Simulation summary

At the r²SCAN level, chalcopyrite BeGeAs2 (110) (3.8 Å thick layer) shows a theoretical minimum direct band gap of 1.547 eV.
According to r²SCAN with HSE06 band edges, an In-on-Ge antisite in In2GeS4 (space group Pnma) has a 300 K emission peak width (FWHM) for capture of a VBM hole by the -1 charge state of 0.33 eV.
In the lab, UAsTe (P4/nmm) shows a volume of 25.36 Å³/atom (diffraction). At the GGA-PBEsol level, UAsTe (space group P4/nmm) shows a mean atomic volume of 23.9 Å³ per atom.
According to N12, Ag2Ga2SSe3 (space group C2) has a minimum optical phonon frequency ω_min at the Γ point (imaginary modes negative) of 30.83 cm-1.
According to r²SCAN+rVV10, BaCd2S3 (space group Cmc2_1) has a CBM effective mass of 0.28 m₀.
According to r²SCAN, KV2O4(IO3)3 (space group Ima2) has an average Bader charge of K of 0.92 e, an average Bader charge of V of 2.34 e, an average Bader charge of I of 2.73 e and an average Bader charge of O of -1.06 e.
At the r²SCAN+rVV10 level, Nd4TeSe5 (space group P2_1/m) shows a particle elongation (Gibbs–Wulff construction) of 1.15, a Wulff shape flatness of 1.25, an area fraction of the dominant facet family in the Wulff shape of 23 %, a mean specific surface energy of the Wulff polyhedron of 0.73 J m⁻² and a nanoparticle formation energy (size 5 nm) of -1.981 eV per atom.
According to r²SCAN+U, NiTeO4 (space group Imma) (at 600 K) has a κL,a of 5.3 W m-1 K-1, a κ_lat (b axis) of 9.7 W m-1 K-1 and a κL along c of 4.8 W m-1 K-1.